Formula & Symmetry & Case & Method & Remark & Result & experimental value \\
\hline
Cs$_2$AuAs & Cmcm & - & DFT (PBEsol) & - & shear sound speed (polycrystalline) 0.978 km/s; Debye temperature from elastic constants 99.86 K & - \\
pure-silica ZSM-23 (SiO$_2$) & Pmmn & - & r2SCAN meta-GGA & - & electron mass parallel to the a-axis 0.59 m_0; electron effective mass m$_e$* along the c direction 0.65 m_0; electron effective mass along b 0.67 m_0 & SiO2 (amorphous): electron mass 0.5 m_e (film, tunnelling effective mass, thermally grown thin oxide, Fowler-Nordheim tunnelling) \\
Y$_3$Ge$_2$ & P4/mbm & - & r2SCAN meta-GGA & the magnetic order is undecided & total magnetic moment per atom 0.1 μ_B/atom & - \\
monoclinic tungsten dioxide & - & - & r²SCAN+U & One compound that might be among its lowest competing phases, W8O21 (from the Materials Project, space group Pbam, with 116 atoms in its primitive cell), went uncalculated, so the energy above the hull may be too low & energy above the convex hull 10 meV/atom & - \\
RuRhPt$_2$ & P4mm & - & r2SCAN meta-GGA & - & g(E$_F$) 0.85 per eV per atom & - \\
L10 FeNi & - & - & r²SCAN+SOC & - & Ni orbital moment for magnetization along the c axis 0.039 μB; m$_{orb}$(Ni) for M ∥ a 0.040 μB & - \\
lead oxalate & P$\bar{1}$ & - & r²SCAN and r²SCAN+rVV10 & - & ε$_s$ 13 & - \\
CsV3[BP2O8(OH)2]2·2H2O & C2/m & - & HSE06 hybrid DFT & - & electronic dielectric constant 2.78; optical refractive index 1.67; optical birefringence 0.023; R (below E$_g$) 0.063; α$_e$ 37.2 Å³ per formula unit & - \\
magnesium oxide & - & Mg vacancy next to a Mg vacancy & r2SCAN meta-GGA & the host may rearrange around v_Mg–v_Mg(+1); a lower state of v_Mg–v_Mg(+1) may be missing; v_Mg–v_Mg(0) can rearrange into a lower defect; the host may rearrange around v_Mg–v_Mg(0) & donor level (0/+1) above E$_v$ -0.06 eV & - \\
RbNa$_2$BO$_3$ & Pmmn & - & r2SCAN meta-GGA & - & modulus of elasticity in shear 22.3 GPa; elastic modulus (E) 58.8 GPa; Poisson's ratio (μ) 0.32; density 3.32 g/cm3; bulk modulus −V(∂P/∂V) 54.1 GPa; universal anisotropic index 2.4 & - \\
Pd$_9$Cu$_2$Sb & P4/mmm & - & r2SCAN meta-GGA & - & plasma energy 3.14 eV; √⟨v_F²⟩ 2.70 ×10⁵ m/s; ρ$_0$ × λ 16.7 ×10⁻¹⁶ Ω m²; ħω_p,min 2.92 eV; maximum plasma frequency 3.25 eV; ρ$_{0λ}$ along the best axis 16.2 ×10⁻¹⁶ Ω m² & - \\
Bi12GeO20 & I23 & - & r2SCAN meta-GGA & signs depend on the cell's orientation & r41 Pockels coefficient -3.13 pm/V & - \\
Na4YbSi2Te6 & C2 & - & r²SCAN+rVV10 & - & average Bader volume of Na 10.3 Å³; average Bader volume of Yb 18.3 Å³; average Bader volume of Si 16.1 Å³; average Bader volume of Te 49.3 Å³ & - \\
Rb$_2$MnGeTe$_4$ & I$\bar{4}$2m & - & r²SCAN+rVV10 shifted to the HSE06 gap & - & calculated onset energy in excess of the band gap E$_g$ 0.46 eV; energy at which direct absorption first reaches 10 per micrometre 2.20 eV; coefficient of direct absorption for 589 nm light 4.6 per μm; ideal solar cell efficiency η (thickness L = 0.5 μm, direct absorption) 19.7 % & - \\
SrSn(PO4)2 & C2/c & Cl on O's site, site 8f at 0.05 0.28 0.1 & HSE06 hybrid DFT & - & transition level (−1/+1) above E$_v$ 4.40 eV; transition level (−1/+1) below E$_c$ 1.43 eV & - \\
Ni$_{14}$IrGa & Amm2 & - & r²SCAN+SOC & - & magnetocrystalline anisotropy constant 1.08 MJ/m³; magnetocrystalline anisotropy energy 0.079 meV per magnetic atom; magnetocrystalline anisotropy field μ₀H_A 4.1 T; dimensionless magnetic hardness (κ) 1.74; theoretical (BH)_max 89 kJ/m³; net spin magnetization 0.67 T & - \\
Sr$_2$GdRuO$_6$ & C2/m & - & r2SCAN meta-GGA & - & largest sphere-integrated spin magnetic moment 6.81 μB & - \\
thulium nickelate & Pnma & - & r²SCAN+U & - & plasma energy 1.89 eV; √⟨v_F²⟩ 3.36 ×10⁵ m/s; ρ$_0$ × λ 49.1 ×10⁻¹⁶ Ω m²; ħω_p,min 1.77 eV; maximum plasma frequency 1.96 eV; ρ$_{0λ}$ along the best axis 41.9 ×10⁻¹⁶ Ω m² & - \\
CrCo$_6$Ga$_5$ & P$\bar{3}$m1 & - & r2SCAN meta-GGA & - & atomic volume 12 Å³/atom & - \\
BaSr$_3$Ti$_4$O$_{12}$ & I4mm & electrons in the conduction band & r²SCAN+SOC & - & (PF/τ)_max (300 K, abs(S) ≥ 100 μV/K) 9.2 ×10¹⁰ W/(m K² s) & - \\
Au$_2$InAl$_2$ & P6$_3$/mmc & - & r2SCAN meta-GGA & - & ε$_1$ at 633 nm -4.6; imaginary part of the dielectric function at 633 nm 14 & - \\
Y$_6$Rh$_2$In & Immm & - & r2SCAN meta-GGA & - & g(E$_F$) 0.72 per eV per atom & - \\
RaZrO3 & Pm-3m & - & r²SCAN+D3(BJ)-ATM & - & frequency of the lowest Γ-point optical mode (negative values denote imaginary frequencies) 122.4 cm⁻¹; average high-frequency dielectric constant 4.558; long-wavelength refractive index n$_∞$ averaged over polarisation directions 2.135; signed birefringence (n$_ε$ − n$_ω$) 0.000 & - \\
Cs2AuBi & P42/m & - & r2SCAN meta-GGA & - & ΔE$_f$ -0.5 eV atom⁻¹ & - \\
V$_{0.5}$Cr$_{0.5}$O$_2$ & Cmmm & random mixed crystal & r²SCAN+U & The cell didn't keep the structure that is given, since the atoms of one kind of site moved 0.22 Å together, so its values are those of a distorted form & atomic volume 10 Å³/atom & - \\
Y2TeSe & R3m & - & HSE06 hybrid DFT & doubtful & D(E) averaged from about 0.4 eV below to about 0.4 eV above E$_F$ 0.278 states/eV per atom & - \\
ScRuCuZn & Pmmm & - & r2SCAN meta-GGA & - & modulus of elasticity in shear 59.0 GPa; elastic modulus (E) 156 GPa; Poisson's ratio (μ) 0.32; density 7.90 g/cm3; bulk modulus −V(∂P/∂V) 143 GPa; universal anisotropic index 1.4 & - \\
Mn$_3$OF$_6$ & P1 & - & r²SCAN+U & - & distance between the nearest manganese and oxygen atoms 1.84 Å; distance between the nearest manganese and fluorine atoms 1.85 Å & - \\
Fm-3m ScAs(100) on F-43m InP(100) & - & - & r²SCAN+rVV10 & - & minimum interfacial distance 2.84 Å; interfacial dipole energy -0.266 eV & - \\
Mo$_3$Ta$_5$ & P4/mmm & - & r2SCAN meta-GGA & - & ΔE$_f$ -0.2 eV atom⁻¹ & - \\
SrMgAgBi & F$\bar{4}$3m & - & SCAN & doubtful & D(E) averaged from about 0.2 eV below to about 0.2 eV above E$_F$ 0.106 states/eV per atom & - \\
Mg$_2$Al$_3$B$_{10}$ & P6/mmm & - & r2SCAN meta-GGA & - & atomic volume 9 Å³/atom & - \\